DFT results

Task: estimate the r2SCAN+rVV10 result for non-crystalline arsenic-tellurium-selenium (29 at.% As, 56 at.% Te and 15 at.% Se) (remark: a learned potential made the glass).
Answer: density 5.28 g cm⁻³

Q: What does r²SCAN give for Ba3Bi2O7 (I4/mmm)?
A: The 450 nm reflectance is 15 %, the 550 nm reflectance is 9 %, the 633 nm reflectance is 4 % and the 650 nm reflectance is 3 %.

Task: estimate the r²SCAN result for orthorhombic Hf<sub>2</sub>CuN (Cmcm).
Answer: DOS at the Fermi level (SOC included) 0.35 per eV per atom and SOC-corrected cohesive energy 6.23 eV/atom

Q: What does r²SCAN give for tetragonal Cs<sub>2</sub>RhI<sub>5</sub> (P4/mmm)?
A: The calculated E<sub>g</sub> is 0.00 eV.

Q: What does vdW-DF3-opt2 give for hexagonal Ba<sub>2</sub>LiAuAs<sub>2</sub> (P-6m2) (+2% biaxial strain in the (10-10) plane, other dimensions held)?
A: The density of electronic states g(E) within roughly 0.2 eV on either side of the Fermi level is 0.028 states/eV per atom.

Task: estimate the r²SCAN result for AuHfN (Pmmn).
Answer: bandwidth of hyperbolic dispersion 0.34 eV and average interband ε₂ between 800 and 2500 nm 20

Task: estimate the r2SCAN shifted to the HSE06 gap + spin-orbit coupling result for trigonal TlMgAlCl<sub>6</sub> (P312).
Answer: optical absorption edge at 1 μm⁻¹ (direct transitions only) 4.94 eV, calculated absorption onset relative to the band gap 0.06 eV, optical absorption edge at 10 μm⁻¹ (direct transitions only) 5.22 eV, optical absorption coefficient for vertical transitions at a wavelength of 589 nm 0.00 per μm and maximum theoretical PV efficiency for a 0.5-micrometer-thick absorber (direct absorption only) 0.0 %

Q: What does r2SCAN+U give for NiTiMoO6 (P42nm)?
A: The m* of holes parallel to the (001) plane is 2.1 mₑ and the hole effective mass along c is 2.8 mₑ.

Task: estimate the r²SCAN result for U2AsN2 (P-3m1).
Answer: Re(ε) at 633 nm 12 and imaginary part of the relative permittivity at 633 nm 15

Task: estimate the RPBE result for L21 Ni<sub>2</sub>MnIn.
Answer: lattice parameter a 6.129 angstrom
When it is measured, a = 6.07 Å (Cu2MnAl type).

Task: estimate the rVV10 result for rhombohedral K<sub>5</sub>NCl<sub>2</sub> (R-3m).
Answer: density of electronic states g(E) within roughly 0.2 eV on either side of the Fermi level 0.527 states/eV per atom

Task: estimate the MACE-MPA-0 (machine-learned potential) result for orthorhombic Zr<sub>3</sub>NiO (Cmcm).
Answer: V/N 16.5 Å³ per atom

Task: estimate the r²SCAN result for hexagonal Ti<sub>6</sub>GaGe (P-6m2).
Answer: ε<sub>2</sub> at 0.5 eV excluding the intraband (Drude) term 85, ε<sub>2</sub> at 0.75 eV excluding the intraband (Drude) term 61, ε<sub>2</sub> at 1 eV excluding the intraband (Drude) term 46, ε<sub>2</sub> at 1.25 eV excluding the intraband (Drude) term 34, ε<sub>2</sub> at 1.5 eV excluding the intraband (Drude) term 23 and ε<sub>2</sub> at 2 eV excluding the intraband (Drude) term 24

Task: estimate the r²SCAN result for orthorhombic ZrTi<sub>4</sub>Ni<sub>2</sub> (Cmmm) (remark: metallic, and in good metals electrons carry most of the heat).
Answer: K/μ 3.20, longitudinal elastic wave velocity (v<sub>l</sub>) 5.74 km s⁻¹, S-wave velocity V<sub>S</sub> 2.69 km s⁻¹, v<sub>m</sub> 3.03 km s⁻¹, T<sub>Debye</sub> 356 K and amorphous limit of the lattice thermal conductivity 0.96 W/(m·K)

Q: What does r2SCAN+U give for monoclinic manganese(II) metaphosphate (C2/c)?
A: The net spin moment is 0.28 Bohr magnetons per atom.

Task: estimate the r²SCAN result for monoclinic NiPt<sub>2</sub> (P2<sub>1</sub>/c).
Answer: maximum ρλ over the transport axes 11.9 ×10⁻¹⁶ Ω m² and spin polarization of the current 41 %

Q: What does r2SCAN+rVV10 give for orthorhombic Rb<sub>2</sub>AgBi (Cmcm)?
A: The ΔH<sub>f</sub> is -0.39 eV/atom.

Task: estimate the r2SCAN with HSE06 band edges result for O-site As (AsO) in cubic scandium(III) oxide (in the growth that favours it most) (remark: further charges may be stable).
Answer: ΔE<sub>f</sub>(q = +3) with the Fermi energy at the VBM -3.95 eV, ΔE<sub>f</sub>(q = 0) with the Fermi energy at the VBM 4.74 eV and ΔE<sub>f</sub>(q = -1) with the Fermi energy at the VBM 8.22 eV

Task: estimate the r²SCAN result for LaCuOTe (P4/nmm).
Answer: calculated E<sub>g</sub> 1.47 eV
Experimentally, it has a band gap of 2.31 eV (293 K, optical absorption edge).

Task: estimate the r²SCAN result for orthorhombic Ti<sub>2</sub>NbMo<sub>3</sub> (Imma).
Answer: V/N 16.0 Å³ per atom

Q: What does r²SCAN give for monoclinic VAl<sub>13</sub> (C2/m) (remark: metallic, and in good metals electrons carry most of the heat)?
A: The K/μ is 2.41, the longitudinal elastic wave velocity (v<sub>l</sub>) is 7.05 km s⁻¹, the S-wave velocity V<sub>S</sub> is 3.65 km s⁻¹, the v<sub>m</sub> is 4.08 km s⁻¹, the T<sub>Debye</sub> is 482 K and the amorphous limit of the lattice thermal conductivity is 1.3 W/(m·K).

Q: What does r²SCAN give for tetragonal La<sub>2</sub>Pd<sub>3</sub>Ga<sub>4</sub>Ge (P-4m2)?
A: The Ge 4p partial density of states at the Fermi level per eV per Ge atom is 0.24.

Q: What does r²SCAN give for wolframite indium orthotantalate (P2/c) (+1% biaxial strain in the (001) plane, other dimensions held)?
A: The directional harmonic mean hole mass ⟨1/m<sub>h</sub>*⟩⁻¹ is 2.038 mₑ, the strain-induced change in total energy is 2.824 meV/atom and the mean in-plane stress σ<sub>∥</sub> (positive = tensile) is 4.067 GPa.

Task: estimate the r²SCAN result for orthorhombic TiCrCo (Imma).
Answer: lightness (L*) 82, redness (a*) 1, CIELAB b* 1 and chroma in the CIE L*a*b* colour space 1

Task: estimate the r2SCAN+U result for orthorhombic MnFe(PO<sub>4</sub>)<sub>2</sub> (Pmn2<sub>1</sub>).
Answer: E above hull 11 meV/atom and density 3.61 g cm⁻³

Task: estimate the r2SCAN+rVV10 result for triclinic CH<sub>2</sub>N<sub>6</sub>O<sub>2</sub> (P-1).
Answer: K/μ 2.09, longitudinal elastic wave velocity (v<sub>l</sub>) 3.74 km s⁻¹, S-wave velocity V<sub>S</sub> 2.02 km s⁻¹, v<sub>m</sub> 2.26 km s⁻¹, T<sub>Debye</sub> 305 K and amorphous limit of the lattice thermal conductivity 0.89 W/(m·K)

Q: What does r2SCAN + spin-orbit coupling give for rhombohedral AcAlH<sub>6</sub> (R-3m)?
A: The spin splitting ΔE<sub>VB</sub> is 0.00 meV, the valence-band spin-splitting coefficient α is 0.00 eV Å, the spin-orbit-induced spin splitting in the conduction band is 0.00 meV and the spin-splitting strength α in the conduction band is 0.00 eV Å.

Q: What does r²SCAN give for tetragonal Eu<sub>2</sub>NiH<sub>6</sub> (I4/mmm)?
A: The ω<sub>p</sub> is 2.94 eV, the square root of the mean-square Fermi velocity is 2.51 ×10⁵ m/s, the resistivity–mean free path product (ρλ) is 22.9 ×10⁻¹⁶ Ω m², the ω<sub>p</sub>,min is 1.40 eV, the largest principal value of ω<sub>p</sub> is 3.46 eV and the ρλ product along the best axis is 17.9 ×10⁻¹⁶ Ω m².

Q: What does r2SCAN with HSE06 band edges give for the Si (100)/Nb<sub>5</sub>Si<sub>3</sub> interface, with interfacial F (remark: this method failed its lab check)?
A: The electron barrier height is 0.40 eV and the hole barrier height is 0.72 eV.

Q: What does r2SCAN with HSE06 band edges give for Ag on the Ba site (AgBa) in tetragonal BaAgSeF (P4/nmm) (in the growth that favours it most)?
A: The ΔE<sub>f</sub>(q = 0) with the Fermi energy at the VBM is 1.77 eV, the ΔE<sub>f</sub>(q = -1) with the Fermi energy at the VBM is 1.84 eV and the ΔE<sub>f</sub>(q = -2) with the Fermi energy at the VBM is 4.61 eV.

Task: estimate the r²SCAN result for tetragonal Li<sub>4</sub>Au<sub>5</sub> (I4/mmm).
Answer: calculated E<sub>g</sub> 0.00 eV

Q: What does r2SCAN+rVV10 give for rhombohedral Hg<sub>2</sub>TeSe (R3m)?
A: The ΔH<sub>f</sub> is -0.18 eV/atom.